Computed values

- CaMgAgInSe4 [I-4, #82]: r²SCAN mean atomic volume 29 A^3/atom
- InGa2B2Bi5 [R3m]: HSE12s mean atomic volume 28 A^3/atom
- Sr2Au3Sn [Imm2]: r²SCAN mean atomic volume 28 A^3/atom
- Nb7As4 [C2/m]: r²SCAN mean atomic volume 17 A^3/atom
- MoNi3 [Pmmm]: OFR2 mean atomic volume 12 A^3/atom; vs observed: MoNi3 (Pmmn): volume = 11.90 Å³/atom (diffraction)
- CdZnSSe [Pm, #6]: r²SCAN mean atomic volume 24 A^3/atom
- Mg2AgBi [P4/mmm, #123]: r²SCAN mean atomic volume 22 A^3/atom
- CsFe2S3 [Cmcm, #63]: r2SCAN+rVV10 mean atomic volume 25 A^3/atom; vs observed: volume = 25.18 Å³/atom (diffraction)
- Fr2Li2P2S6 [C2/m, #12]: r2SCAN+rVV10 mean atomic volume 28 A^3/atom
- Ni2SiO4 [Fd-3m], at 5 GPa: rigid-ion Morse (force field) mean atomic volume 9 A^3/atom; vs observed: Ni2SiO4 (Fd-3m) at ambient pressure: volume = 9.30 Å³/atom (293 K, diffraction)
- Ca2TiWO6 [P-1]: r2SCAN+U mean atomic volume 12 A^3/atom
- ThAgPO [P4/nmm, #129]: r²SCAN mean atomic volume 17 A^3/atom
- NbZr2TiN4 [Pmm2, #25]: PBEsol mean atomic volume 11 A^3/atom
- BaVAs2O8 [C2/m, #12], at 15 GPa: PET-OMat-S (machine-learned potential) mean atomic volume 12 A^3/atom; vs observed: BaVAs2O8 (P21/c) at ambient pressure: volume = 13.99 Å³/atom (diffraction)
- MgZr2Ti [P4/mmm]: EAM (force field) mean atomic volume 21 A^3/atom
- Mg14NbCu [P-6m2, #187]: r²SCAN mean atomic volume 21 A^3/atom